DFT results

When cubic RuAl(110) on a rhombohedral CuInO2(01-12) substrate is calculated with r2SCAN+rVV10 (remark: this method failed a lab check: work of separation), the work of separation is 1.97 J/m².
When Li2Ba2CeSe5 (C2/m, #12) is calculated with r2SCAN+rVV10, the formation energy is -1.98 eV/atom.
When MgZrPd2Bi2 (I-42d, #122) is calculated with r2SCAN meta-GGA, the rms displacement along one axis at 298 K (Mg) is 0.110 Å, the rms displacement along one axis at 298 K (Zr) is 0.076 Å, the rms displacement along one axis at 298 K (Pd) is 0.086 Å and the rms displacement along one axis at 298 K (Bi) is 0.081 Å.
When Cr_Sn in rutile stannic oxide (site fraction 1/8) is calculated with r2SCANh (remark: doubtful), the calculated widest gap near the Fermi level is 1.569 eV. In experiments on undoped SnO2 (P42/mnm), the band gap is 3.6 eV (300 K, optical).
We ran MACE-MPA-0 (machine-learned potential) on Fe4Pt3 (I4/mmm, #139) and found that its volume is 13.8 Å³/atom.
We ran r2SCAN meta-GGA on wurtzstannite Cu2MnGeS4 (temp. 300 K) and found that its cubic forces at classical thermal displacements percent of harmonic is 22, its four phonon percent of heat carrying phonons scattering is 15 and its tunnelling percent of conductivity is 3.
When TiNiPt2 (P4/mmm, #123) is calculated with r2SCAN meta-GGA, the root-mean-square Fermi velocity is 5.10 10⁵ m/s, the plasma frequency along a is 2.67 eV, the plasma frequency along b is 2.67 eV and the plasma frequency along c is 2.35 eV.
When Mn7Sn(PO4)12 (P1, #1) is calculated with HSE06 hybrid DFT, the calculated least direct gap is 0.44 eV.